DFT-r2SCAN run on Pd2Au2Sn (Imma) finished: interband contribution to ε_2 at 0.5 eV = 61, interband contribution to ε_2 at 0.75 eV = 36, interband contribution to ε_2 at 1 eV = 28, interband contribution to ε_2 at 1.25 eV = 18, interband contribution to ε_2 at 1.5 eV = 15, interband contribution to ε_2 at 2 eV = 13
DFT-r2SCAN run on WMo2 (Cmcm) finished: average W Bader charge = -0.10 e, average Mo Bader charge = 0.05 e
r2SCAN+rVV10 run on Zn3In2S6 (P3m1) finished: density ρ = 4.38 g/cm^3, E_hull (compound itself excluded from the hull) = 78 meV per atom, cohesive energy per atom = 3.43 eV per atom; vs measured: Zn3In2S6 (hexagonal): density = 4.23 g/cm³
r2SCAN+U run on Zn2CoF6 (R3) finished: magnetic moment per atom = 0.00 μB/atom
DFT-r2SCAN run on Nb6Mo5Si (Immm) finished: DOS at E_F = 0.56 per eV per atom
DFT-HSE06 run on AcP3N6 (Ibam) finished: calculated bandgap = 2.79 eV
r2SCANh run on YbHf6O10N2 (P1) finished: magnetic moment per atom = 0.00 μB/atom
DFT-PBEsol run on TlHClBr (Cm), (010) surface, 12.5 Å film finished: calculated smallest direct gap = 3.549 eV
DFT-r2SCAN run on Y6TeS12 (R-3) finished: average Y Bader charge = 2.05 e, average Te Bader charge = 1.40 e, average S Bader charge = -1.14 e
DFT-HSE06 run on ErPtBi (F-43m), -2% biaxial strain in the (001) plane finished: magnetic moment per atom = 1.00 μB/atom
SCAN+rVV10 run on PtTeI2 (P21/m) finished: calculated bandgap = 0.75 eV
HSE12s run on Na3HgF6 (R3), at 4 GPa (remark: doubtful: the average over energy may be far from the value at the Fermi level itself, and can even change the other way) finished: DOS within ~0.2 eV of E_F = 0.967 states/eV per atom
DFT-r2SCAN run on Ba5Zn (C2/m) finished: logarithmic derivative of the magnetic moment with respect to volume = 0.35, bulk modulus under hydrostatic loading = 10.1 GPa
DFT-r2SCAN run on Ir (P63/mmc) finished: Ir 5d PDOS at E_F (states/eV/Ir atom) = 0.90
DFT-r2SCAN run on SrGa2Al2 (I4/mmm) finished: plasma frequency = 4.39 eV, r.m.s. Fermi speed = 7.65 ×10⁵ m/s, ρ_0λ product = 20.9 ×10⁻¹⁶ Ω m², lowest plasma frequency ω_p = 2.81 eV, maximum plasma energy ħω_p = 5.00 eV, best-axis ρλ = 16.7 ×10⁻¹⁶ Ω m²
DFT-r2SCAN run on Ba2IrCu (R3m) finished: density ρ = 6.223 g/cm^3, average distance from each atom to its closest neighbor = 2.887 angstrom, lattice parameter a = 4.389 angstrom, c-axis lattice parameter = 25.45 angstrom, average distance from the Ir site to its 3 nearest neighbors = 2.534 angstrom
DFT-r2SCAN run on Ir2Al5 (P63/mmc), (10-10) surface, ending in half a plane of Al over Al finished: Δz of surface Al (positive away from the slab center) = -0.08 angstrom
DFT-HSE06 run on CsRbMoSeS2 (C2/m) finished: largest unsigned sphere-projected magnetic moment among molybdenum sites = 0.64 Bohr magnetons
PET-OMAD-S (machine-learned potential) run on Ca3PSb (Pmmn) finished: bulk modulus K = 43 GPa
DFT-HSE06 run on Fr2Se, thin (110)-oriented layer, t ≈ 15 Å, outermost Fr atoms replaced with Cs finished: calculated smallest direct gap = 2.173 eV
DFT-r2SCAN run on AgPtCuAl5 (P4mm), on the lattice of CoPtCuAl5 finished: DOS within ~0.2 eV of E_F = 0.311 states/eV per atom
r2SCAN+rVV10 run on CdO (R3m) finished: volume = 16.1 Å3/atom; vs measured: CdO (Fm-3m): volume = 12.94 Å³/atom (diffraction)
DFT-HSE06 run on Dy2(CO3)3 (I213) (remark: 4f levels left out) finished: calculated E_g (direct) = 7.86 eV
r2SCAN+rVV10 with HSE06 band edges run on film of zinc silicon arsenide (110) on magnesium silicide (110) finished: VBM of ZnSiAs2 relative to Mg2Si = -0.38 eV, CBM of ZnSiAs2 relative to Mg2Si = 0.77 eV
r2SCAN+U+rVV10 run on MnBr3 (P-1) finished: distance to the convex hull = 67 meV per atom, density ρ = 4.42 g/cm^3
DFT-r2SCAN run on SrPd4Au8 (I4/mmm) finished: volume-normalised absorption cross-section of a small spherical particle in water over 400–700 nm = 21 μm²/μm³, volume-normalised absorption cross-section of a small spherical particle in water over 700–1350 nm = 6.1 μm²/μm³
DFT-r2SCAN run on holmium orthovanadate (HoVO4) (I41/a) finished: single-crystal elastic constant C11 = 272 GPa, single-crystal elastic constant C12 = 134 GPa, single-crystal elastic constant C13 = 108 GPa, single-crystal elastic constant C33 = 236 GPa, single-crystal elastic constant C44 = 63.8 GPa, single-crystal elastic constant C66 = 78.8 GPa
DFT-HSE06 run on ordered CdSnSb0.5P1.5 (C2), (001) facet, top layer half a layer of Sb, then Cd, from the bulk band edges finished: surface electron affinity = 3.96 eV
DFT-r2SCAN run on Sc3Mn4Ge4 (Immm) finished: maximum local magnetic moment = 3.46 Bohr magnetons, saturation magnetisation μ_0M_s = 0.00 T, absolute DOS spin polarization at E_F = 0.00 %, ferromagnetic stabilization energy relative to the lowest competing magnetic order = -117 meV per magnetic atom
DFT-HSE06 run on FeSn4 (P4/mcc), (101) facet, 8.5 Å thick layer (remark: doubtful: it includes the strain energy of another functional's geometry) finished: E_surf = 0.04 J m⁻²
DFT-r2SCAN run on LiTl4F5 (I4/m) finished: Tl 6s electron count per atom (filled states) = 1.7, Tl 6s-band center vs. VBM (occupied states) = -2.85 eV, Tl 6p electron count per atom (filled states) = 0.6, Tl 6p-band center vs. VBM (occupied states) = -3.14 eV, F 2p electron count per atom (filled states) = 5.6, F 2p-band center vs. VBM (occupied states) = -2.93 eV
r2SCAN+rVV10 with HSE06 band edges run on Fm-3m Pt(100) on R-3m LiCoO2(10-14), fit 2 (remark: this method failed a lab check: a barrier's change between two metals on one substrate) finished: n-type SBH = 1.95 eV, p-type SBH = 2.30 eV